Calculated properties

## Ca<sub>8</sub>AuSn<sub>2</sub> (No. 12)
DFT (r2SCAN) results
energy above the hull (EAH): 50 meV/atom
cohesion energy: 2.97 eV atom⁻¹
total DOS at the Fermi energy: 0.40 per eV per atom
band-structure Sommerfeld coefficient γ<sub>band</sub>: 10.2 mJ/(mol K²)
mass per unit volume: 3.56 g/cm3
formation energy with SOC: -0.555 eV atom⁻¹

## TaPdCu<sub>4</sub> (No. 216)
DFT (r2SCAN) results
energy above the hull (EAH): 21 meV/atom
cohesion energy: 4.71 eV atom⁻¹
total DOS at the Fermi energy: 0.65 per eV per atom
band-structure Sommerfeld coefficient γ<sub>band</sub>: 9.18 mJ/(mol K²)
mass per unit volume: 11.72 g/cm3
formation energy with SOC: -0.103 eV atom⁻¹

## Y<sub>4</sub>CuTe (No. 62)
DFT (r2SCAN) results
energy above the hull (EAH): 38 meV/atom
cohesion energy: 4.35 eV atom⁻¹
total DOS at the Fermi energy: 0.72 per eV per atom
band-structure Sommerfeld coefficient γ<sub>band</sub>: 10.14 mJ/(mol K²)
mass per unit volume: 5.64 g/cm3
formation energy with SOC: -0.576 eV atom⁻¹

## Zr<sub>2</sub>Rh<sub>3</sub>Cu<sub>4</sub> (No. 12)
DFT (r2SCAN) results
energy above the hull (EAH): 94 meV/atom
cohesion energy: 5.21 eV atom⁻¹
total DOS at the Fermi energy: 0.56 per eV per atom
band-structure Sommerfeld coefficient γ<sub>band</sub>: 11.88 mJ/(mol K²)
mass per unit volume: 9.54 g/cm3

## TaNb14Pd (Cmmm)
DFT (r2SCAN) results
energy above the hull (EAH): 21 meV/atom
cohesion energy: 6.42 eV atom⁻¹
total DOS at the Fermi energy: 1.07 per eV per atom
band-structure Sommerfeld coefficient γ<sub>band</sub>: 40.3 mJ/(mol K²)
mass per unit volume: 9.28 g/cm3
formation energy with SOC: -0.041 eV atom⁻¹

## MgBeSi<sub>2</sub>N<sub>4</sub> (No. 31)
r²SCAN, harmonic, at constant volume results
harmonic heat capacity at 298 K by r2SCAN: 110.4 J/(mol K)

## L10 NiCu (No. 123)
DFT (r2SCAN) results
C<sub>v</sub>(50 K): 8.8 J/(mol K)
C<sub>v</sub>(100 K): 27.6 J/(mol K)
C<sub>v</sub>(200 K): 42.2 J/(mol K)
C<sub>v</sub>(298 K): 46.2 J/(mol K)
C<sub>v</sub>(600 K): 49.0 J/(mol K)
C<sub>v</sub>(1000 K): 49.6 J/(mol K)
observed: Cu0.5Ni0.5 (alloy, Fm-3m): heat capacity 24 J/(mol K) (nominal 50/50 alloy)

## CoAs (Pnma)
PBEsol+DMFT results
γ: 3.806 mJ/(mol K²)
observed: Sommerfeld coefficient 6.84 mJ/(mol K²) (from 4.5 to 7 K, from the heat capacity, on a single crystal)

## Rb<sub>2</sub>YTe<sub>3</sub>O<sub>12</sub> (No. 166)
DFT (r2SCAN) results
energy above the hull (EAH): 47 meV/atom
cohesion energy: 4.19 eV atom⁻¹
total DOS at the Fermi energy: 0.33 per eV per atom
band-structure Sommerfeld coefficient γ<sub>band</sub>: 14.0 mJ/(mol K²)
mass per unit volume: 4.82 g/cm3
formation energy with SOC: -1.593 eV atom⁻¹

## NbPt<sub>3</sub> (No. 221), -1.5% uniaxial strain along [001]
PBEsol+DMFT results
γ: 17.336 mJ/(mol K²)

## Cu<sub>5</sub>Al (No. 38)
DFT (r2SCAN) results
energy above the hull (EAH): 37 meV/atom
cohesion energy: 3.94 eV atom⁻¹
total DOS at the Fermi energy: 0.26 per eV per atom
band-structure Sommerfeld coefficient γ<sub>band</sub>: 3.60 mJ/(mol K²)
mass per unit volume: 8.01 g/cm3

## NiPS<sub>4</sub> (No. 2)
r²SCAN+rVV10 results
vibrational entropy at 50 K: 27.6 J/(mol K)
vibrational entropy at 100 K: 63.6 J/(mol K)
vibrational entropy at 200 K: 124.8 J/(mol K)
vibrational entropy at 298 K: 171.6 J/(mol K)
vibrational entropy at 600 K: 267.0 J/(mol K)
vibrational entropy at 1000 K: 340.8 J/(mol K)